DFT results

BaPd2BiSb (space group P21/m, monoclinic) by r²SCAN+rVV10 → average Bader volume of Ba 26.2 Å3, average Bader volume of Pd 22.5 Å3, average Bader volume of Bi 27.7 Å3, average Bader volume of Sb 26.2 Å3
NaLi2VF6 (space group R3, rhombohedral) by r²SCAN+U → nearest-neighbour Li–F distance 1.90 angstrom, nearest-neighbour V–F distance 1.95 angstrom, nearest-neighbour Na–F distance 2.20 angstrom
LiAlVF6 (space group P-31c, trigonal) by r²SCAN+U → in-plane (ab) electron effective mass 0.61 m₀, electron effective mass along the c axis 0.66 m₀
ScCoB4 (space group Pbam, orthorhombic) by DFT (PBEsol) → root mean square electron velocity on the Fermi surface 0.29 ×10⁶ m/s, ħω_ln 47 meV, coupling-weighted RMS phonon energy 59 meV, product λ⟨ω²⟩ of electron-phonon coupling strength and mean-square phonon energy 1200 meV², median phonon energy weighted by α²F(ω)/ω 50 meV, phonon cutoff energy 130 meV
GaInAsSb (space group P3m1, trigonal), +0.75% (11-20) biaxial strain by PET-MAD-S 1.6 (machine-learned potential) → lowest zone-center optical phonon frequency (negative if imaginary) 26.83 1/cm
Ba2RuO5(OH) (space group Cm, monoclinic), 99Ru Mössbauer spectroscopy by DFT (r2SCAN) → isomeric shift of ruthenium referred to Ru metal 0.62 mm/s, electric quadrupole interaction parameter eQV_zz for ruthenium -0.87 mm/s, EFG Vzz (Ru) -11.2 ×10²¹ V/m², asymmetry parameter of the electric field gradient at Ru 0.76
RbSc2Cl7 (space group Cmmm, orthorhombic) by DFT (PBEsol) → elastic-constant Debye temperature TD 304.3 K
MgTiIn2 (space group P4/mmm) by r²SCAN+rVV10 → shear modulus G 53 GPa, E-modulus 129 GPa
VNb3 (space group Fm-3m, cubic) by TPSS → near-Fermi-level density of states (DOS, window half-width ≈ 0.2 eV) 1.567 states/eV per atom, Fermi-surface average of vF 4.443 10⁵ m/s
AgZnInTe3 (space group C2221), (310) surface by r²SCAN+rVV10 → surface ionization potential 5.33 eV
GaAl2PBi2 (space group P3m1), on the lattice of GaAl2PSb2 by HSEsol → theoretical electronic band gap 0.00 eV
Sr2ScMg3Sn4 (space group P-4m2, tetragonal) by DFT (r2SCAN) → interband ε2 at 0.5 eV 17, interband ε2 at 0.75 eV 5.5, interband ε2 at 1 eV 4.2, interband ε2 at 1.25 eV 6.6, interband ε2 at 1.5 eV 12, interband ε2 at 2 eV 17
SrSn2S4 (space group Pnma, orthorhombic) by r²SCAN+rVV10 → EFG Vzz (Sr) 2.45 ×10²¹ V/m², asymmetry parameter of the electric field gradient at Sr 0.17, magnitude of the Sr quadrupole coupling constant 18.1 MHz, Sr NQR frequency ν_NQR (highest line) 3.00 MHz
Ta2Co2Rh (space group P4/mbm, tetragonal) by DFT (r2SCAN) → mean imaginary dielectric constant ε₂ due to interband transitions at wavelengths of 800 to 2500 nm 39
Ni2In-type CaH2 (space group P63/mmc) by DFT (r2SCAN) → EFG Vzz (Ca) 3.83 ×10²¹ V/m², asymmetry parameter of the electric field gradient at Ca 0.00, magnitude of the Ca quadrupole coupling constant 3.78 MHz, Ca NQR frequency ν_NQR (highest line) 0.809 MHz; vs experiment: CaH2 (Pnma): field gradient asymmetry 0.7 (for Ca, give or take 0.2, by solid-state nuclear magnetic resonance, on a powder), quadrupole coupling 1.2 MHz (for Ca, give or take 0.1, for ⁴³Ca, by solid-state nuclear magnetic resonance, on a powder)
Ag4AuIn (space group C2/m, monoclinic) by DFT (r2SCAN) → Ag 4d partial density of states at the Fermi level per eV per Ag atom 0.046, Au 5d partial density of states at the Fermi level per eV per Au atom 0.070, In 5s partial density of states at the Fermi level per eV per In atom 0.12, In 5p partial density of states at the Fermi level per eV per In atom 0.53
NiHf2N2 (space group I4/mmm, tetragonal) by DFT (r2SCAN) → average Bader volume of Ni 13.9 Å3, average Bader volume of Hf 11.3 Å3, average Bader volume of N 10.9 Å3
(110)-oriented Ti4Ga5Sn surface (space group P4/m, tetragonal), 17.9 Å thick by DFT (PBEsol) → work function Φ 3.75 eV
Ru2InGa4Al (space group Pnnm), (111) surface by DFT (r2SCAN) (remark: may be polar) → surface energy 1.29 J/m^2
CoMnIO6 (space group P-31c, trigonal) by r²SCAN+U → electron DOS effective mass 0.71 m₀, 300 K effective density of conduction-band states NC 1.5e+19 cm^-3, splitting between the lowest CB and the next like-spin CB 0.52 eV, hole mass 15 m₀, hole DOS effective mass 19 m₀, VB effective density of states at room temperature 2.1e+21 cm^-3
Zr2IrPdCu2Al2 (space group P-4m2, tetragonal) by DFT (r2SCAN) → 400–700 nm absorption cross section per volume of a sphere in water in the small-particle limit 13 μm²/μm³, 700–1350 nm absorption cross section per volume of a sphere in water in the small-particle limit 5.6 μm²/μm³
CaYAu2Ga4 (space group Amm2) by HISS → near-Fermi-level density of states (DOS, window half-width ≈ 0.2 eV) 0.174 states/eV per atom
hexagonal GaN, (F_i + O_N) complex by hybrid DFT (HSE06) (remark: O_N–F_i(+2) can rearrange into a lower defect; shallow levels aren't counted) → most positive stable charge state 2 e
FrVTeO6 (space group Imma, orthorhombic) by hybrid DFT (HSE06) → theoretical electronic band gap 2.85 eV